Q: What does MS2 give for Ga3N2Sb (P3m1, no. 156)?
A: The computed bandgap energy is 0.00 eV.

Q: What does PBE0 give for barium metatantalate (BaTa2O6) (P-31m, no. 162)?
A: The computed bandgap energy is 6.76 eV.
Experimentally, BaTa2O6 (orthorhombic) has a band gap of 4.1 eV.

Task: estimate the HSEsol result for CdKP (Pnma, no. 62).
Answer: computed bandgap energy 1.05 eV

Q: What does DD-r2SCANH with spin-orbit coupling give for indium(I) bromide (InBr) (Cmcm, no. 63)?
A: The computed bandgap energy is 1.52 eV.
As measured, InBr (Cmcm) has a band gap of 2.13 eV (an indirect exciton gap, at 2 K, by wavelength-modulated absorption, on a single crystal).

Q: What does r2SCAN+rVV10 give for RhSc2Br2 (P-3m1, no. 164)?
A: The computed bandgap energy is 0.00 eV.

Task: estimate the r2SCAN result for ZrAlK3Br10 (P1, no. 1).
Answer: computed bandgap energy 2.72 eV

Q: What does GW (G0W0@r2SCAN) give for pyrite-type MgSe2 (Pa-3)?
A: The computed bandgap energy is 3.25 eV.

Task: estimate the r2SCAN result for LiKTe (P4/nmm, no. 129).
Answer: computed bandgap energy 3.09 eV